r²SCAN with HSE06's shift run on a-Ge–Sb–Se (6 at.% Ge, 24 at.% Sb and 70 at.% Se) (remark: a learned potential made the glass; this method failed a lab check: Tauc gap, between like materials) finished: computed optical band gap (Tauc) = 1.390 eV
SCAN run on C15 HfW2 (Fd-3m) finished: volume = 17.8 A^3/atom [measured: volume 18.28 Å³/atom (diffraction)]
PET-OMat-S (machine-learned potential) run on CsSbN2 (Fd-3m, #227) finished: modulus of rigidity (Hill average) = 30.08 GPa, Hill-averaged Young's modulus = 78.37 GPa, second-order elastic constant C11 = 85.13 GPa, second-order elastic constant C12 = 56.80 GPa, second-order elastic constant C44 = 49.52 GPa, Poisson's ratio (Voigt–Reuss–Hill average) = 0.303
HSE06+D3(BJ) run on C6H14O5 (C2, #5), under 4.5 GPa pressure finished: volume = 6.5 A^3/atom [measured: C6H14O5 (C2) at ambient pressure: volume 7.92 Å³/atom (296 K, diffraction)]
HSE06 run on BaPBiO6 (P312, #149) (remark: doubtful) finished: hole eff. mass (directional harmonic avg.) = 5.604 mₑ
r2SCAN run on Sr2Mg12Al7 (P-3, #147) finished: ε2^inter(3 eV) = 9.0, ε2^inter(5 eV) = 1.7
r²SCAN+rVV10 with HSE06 band edges run on Zn3TeSe2 (Cc, #9), antisite Te on the Zn sublattice (Te_Zn), Wyckoff position 4a at (0.03, 0.41, 0.02), chemical potentials most favourable to the defect finished: formation energy (EF = Eg/2) = 2.44 eV
r2SCAN run on Mg5In (P-62m, #189) finished: spectral reflectance R(λ) at 450 nm = 89 %, spectral reflectance R(λ) at 550 nm = 89 %, spectral reflectance R(λ) at 633 nm = 89 %, spectral reflectance R(λ) at 650 nm = 89 %
r2SCAN run on AgSc6S4 (Cmcm) finished: nearest-neighbour Sc–S distance = 2.54 Å, nearest-neighbour Ag–Sc distance = 2.83 Å
r²SCAN with HSE06 band edges run on Tl3BS3 (P21/m, #11), antisite B on the S sublattice (B_S), 4f position, fractional coordinates 0.25, 0.59, 0.18, optimal growth conditions for forming this defect finished: defect formation energy of the +3 charge state for EF at the valence band edge = 2.18 eV, defect formation energy of the +2 charge state for EF at the valence band edge = 2.56 eV, defect formation energy of the +1 charge state for EF at the valence band edge = 2.84 eV
PBEsol run on Sr2BaIn (P4mm, #99), at the lattice parameters of Sr2BaAl (remark: without LO-TO splitting) finished: maximum zone-center phonon frequency (no LO-TO splitting) = 108 cm-1
r²SCAN shifted to the HSE06 gap run on Tl3Cu3V2S8 (C2, #5) finished: computed optical absorption onset relative to Eg = 0.19 eV, direct absorption onset at α = 10 μm⁻¹ = 2.47 eV, α_direct at λ = 589 nm = 0.00 per μm, maximum theoretical PV efficiency for a 0.5-micrometer-thick absorber (direct absorption only) = 16.3 %
r2SCAN run on LaNiPd (Immm, #71) finished: net magnetization = 0.00 μB per atom
r²SCAN+U+rVV10 run on CuRuO4 (I41/a) finished: ΔEf = -0.77 eV atom⁻¹
r2SCAN run on RbK2PtO4 (I-4m2) finished: nearest-neighbour Pt–O distance = 1.88 Å, nearest-neighbour K–O distance = 2.64 Å, nearest-neighbour Rb–O distance = 2.92 Å
r²SCAN+rVV10 run on C12H14N2O3 (P-1) finished: nearest-neighbour C–H distance = 1.08 Å, nearest-neighbour C–O distance = 1.22 Å, nearest-neighbour O–N distance = 1.23 Å, nearest-neighbour C–N distance = 1.36 Å, nearest-neighbour C–C distance = 1.37 Å